Simulation summary

With WC, we obtain for the (010) surface of GaAl4P4As [Cm] (7.8 Å slab) a VBM depth below vacuum of 5.45 eV.
Calculations on MnC5O5I [Cmcm] with r2SCAN+U+rVV10 yield a m_e* along a of 2.1 m₀, an electron m* (∥ c) of 2.5 m₀ and an effective electron mass in the b direction of 3.7 m₀.
With r2SCAN, we obtain for Tb3FeGaS7 [P63] a spacing between the uppermost valence band and the next one of like spin of 0.80 eV.
Calculations on interstitial H in B6As [R-3m] with r2SCAN with HSE06 band edges yield a zero-phonon line (ZPL) for hole capture at q = -1 of 2.41 eV, a Franck–Condon shift for hole capture at charge -1 of 0.13 eV, a mean phonon energy ħω for hole capture at q = -1 of 124 meV, a classical nonradiative hole-trapping barrier (defect charge -1 before capture) of 9.94 eV, a peak emission energy E_em for hole capture at charge -1 (if radiative) of 2.28 eV and a free-to-bound emission linewidth at 300 K (hole capture in charge state -1) of 0.30 eV.
Calculations on NiMoO4 [Cmcm] (300 K) with r2SCAN+U yield a frequency at 50% cumulative lattice thermal conductivity for 100 nm grains of 88 cm⁻¹ and a frequency at 90% cumulative lattice thermal conductivity for 100 nm grains of 227 cm⁻¹.
With r2SCAN+U, we obtain for Mg3VO4 [Cmmm] (300 K) an intragranular κ_lat along the a axis (grain size 100 nm) of 17 W m⁻¹ K⁻¹, a lattice thermal conductivity along the b axis within a single 100 nm grain of 15 W m⁻¹ K⁻¹ and a lattice thermal conductivity along the c axis within a single 100 nm grain of 22 W m⁻¹ K⁻¹.
As measured, PuS (Fm-3m) has a volume of 21.27 Å³/atom (diffraction). With PBEsol, we obtain for PuS [Pm-3m] a cell volume per atom of 19.0 Å³ per atom.
With HSE06, we obtain for Cd3AsIBr2 [Pm] a theoretical direct gap E_g^dir of 1.70 eV, a theoretical E_gap with SO coupling of 1.69 eV and a theoretical spin-orbit-corrected direct band-gap energy of 1.69 eV.
With r2SCAN, we obtain for CoGaV3Se8 [R3m] (at 300 K) a κ_lat (a axis) of 6.1 W m⁻¹ K⁻¹, a κ_L along b of 6.1 W m⁻¹ K⁻¹ and a lattice part of the thermal conductivity along c of 4.3 W m⁻¹ K⁻¹.
Calculations on Na3Pb2USe6 [C2/m] with HSE06 yield a theoretical direct gap E_g^dir of 1.79 eV.
As measured, Ba3GeS5 (Pnma) has a band gap of 3.0 eV (orthorhombic, single crystal). With r2SCANh, we obtain for Ba3GeS5 [Pnma] a theoretical energy band gap of 3.20 eV.
With HSE06, we obtain for C10H12BN3O2 [Pc] a theoretical direct gap E_g^dir of 3.97 eV and a theoretical E_gap with SO coupling of 3.97 eV.
With HSE06, we obtain for HfCu2 [P6/mmm] (remark: without LO-TO splitting) a maximum zone-center phonon frequency (no LO-TO splitting) of 225 cm⁻¹.
Calculations on ScV2O4 [I41/amd] with r2SCAN+U yield a scandium electric field gradient (V_zz) of -1.77 ×10²¹ V/m², an electric field gradient asymmetry η at the scandium nucleus of 0.00, an unsigned quadrupole coupling constant (QCC) of Sc of 9.44 MHz, a frequency of the uppermost Sc NQR line of 2.02 MHz, a vanadium electric field gradient (V_zz) of -4.55 ×10²¹ V/m² and an electric field gradient asymmetry η at the vanadium nucleus of 0.25.
With r2SCAN, we obtain for MgB7 [Imma] an explicit (electron-phonon) part of the temperature derivative of the energy gap at 300 K of -0.39 meV/K, an electron-phonon zero-point renormalization of the band gap (fixed lattice) of -248 meV and a fixed-lattice el-ph ΔE_g(300 K) including ZPR of -315 meV.
With r2SCAN+rVV10 with HSE06 band edges, we obtain for monolayer phosphorene on Bi(01-12) (remark: this method failed a lab check: a barrier's change between two contacts, against spectra) a Φ_Bn of 0.448 eV and a Φ_Bp of 1.069 eV.
Calculations on Ag2AlBS4 [I-4] (300 K) with r2SCAN yield a cubic-to-harmonic force ratio in percent at classical thermal displacements of 18, a four-phonon percentage of the total scattering rate of heat-carrying phonons of 28 and a coherences' conductivity κ_C as a percentage of total lattice thermal conductivity of 15.
With r2SCAN+rVV10, we obtain for Rb2CdZnH2Te2 [Pmc21] a heat of formation of -0.62 eV/atom.
Calculations on Ca3BiBrCl2 [P4/mmm] with rVV10 yield a heat of formation of -1.89 eV/atom.
Calculations on Y3Zr4 [P63/m] with r2SCAN yield a g(E_F) of 1.22 per eV per atom.
Calculations on La2Ni2GeSi [P-6m2] with r2SCAN yield a lanthanum electric field gradient (V_zz) of -11.2 ×10²¹ V/m², an electric field gradient asymmetry η at the lanthanum nucleus of 0.00, an unsigned quadrupole coupling constant (QCC) of La of 55.7 MHz, a frequency of the uppermost La NQR line of 11.9 MHz, a germanium electric field gradient (V_zz) of 1.26 ×10²¹ V/m² and an electric field gradient asymmetry η at the germanium nucleus of 0.00.
Calculations on Sr2AgSi [R3m] with r2SCAN+rVV10 yield a heat of formation of -0.33 eV/atom.
Calculations on Pd6CuTe [C2/m] with r2SCAN yield a number of electrons in occupied 4d states per Pd atom of 9.4, an occupied Pd 4d band centre relative to E_F of -2.65 eV, a number of electrons in occupied 3d states per Cu atom of 9.8, an occupied Cu 3d band centre relative to E_F of -1.93 eV, a number of electrons in occupied 5s states per Te atom of 1.7 and an occupied Te 5s band centre relative to E_F of -12.64 eV.
With r2SCAN shifted to the HSE06 gap, we obtain for stannite Cu2CdGeS4 a n_∞ of 2.68, a high-frequency dielectric constant of 7.17, an index of refraction at 589 nm of 2.95, a birefringence in the long-wavelength limit of 0.099, a birefringence Δn at 589 nm of 0.162 and an optical absorption edge at 1 μm⁻¹ (direct transitions only) of 1.63 eV.